Simulation summary

SrCuGa (space group P-6m2) by r2SCAN → magnetic moment 0.00 μB per atom
marcasite-type RuAs2 (space group Pnnm), +2% biaxial strain in the (001) plane by PET-MAD-S 1.6 (machine-learned potential) → lowest optical phonon at the zone centre (negative if imaginary) 126.2 cm⁻¹, mean lattice thermal conductivity at 300 K 28.08 W/(m K), mean lattice thermal conductivity at 300 K with a single isotope of each element 31.13 W/(m K); vs experiment: unstrained RuAs2 (Pnnm): thermal conductivity 16 W/(m K) (polycrystal, 295 K, laser flash)
AlBAs2 (space group R3m), -0.8% biaxial strain in the (0001) plane by PBEsol on HSE06 bands + SOC → electron mobility at 300 K (mean over directions) 392.4 cm²/(V s), electron mobility at 300 K (in the strained plane, on average) 342.1 cm²/(V s), electron mobility at 300 K (normal to the strained plane) 493.2 cm²/(V s), hole mobility at 300 K (mean over directions) 667.0 cm²/(V s), hole mobility at 300 K (in the strained plane, on average) 904.1 cm²/(V s), hole mobility at 300 K (normal to the strained plane) 192.8 cm²/(V s)
bismuth oxyfluoride (BiOF) (space group Cccm) by PBEsol, harmonic → lowest optical phonon at Γ (negative if imaginary) by PBEsol -70 cm⁻¹, highest phonon at Γ without the LO shift by PBEsol 753 cm⁻¹, lowest phonon among the waves that double the cell (negative if imaginary) by PBEsol -68 cm⁻¹, most imaginary phonon (negative, or 0 if there is none) by PBEsol -70 cm⁻¹, top of the phonon spectrum by PBEsol 762 cm⁻¹
TiAgAl2 (space group I-4m2) by PBE → formation energy -0.17 eV per atom
CoReCl6 (space group P312) by r2SCAN+U+rVV10 → formation energy -0.93 eV per atom
boron suboxide (B6O) (space group R-3m), -3% biaxial strain in the (0001) plane by HSE06@PBE → calculated smallest direct gap 2.959 eV
Rb2PdP2 (space group Cmcm) by r2SCAN+rVV10 → magnetic moment 0.00 μB per atom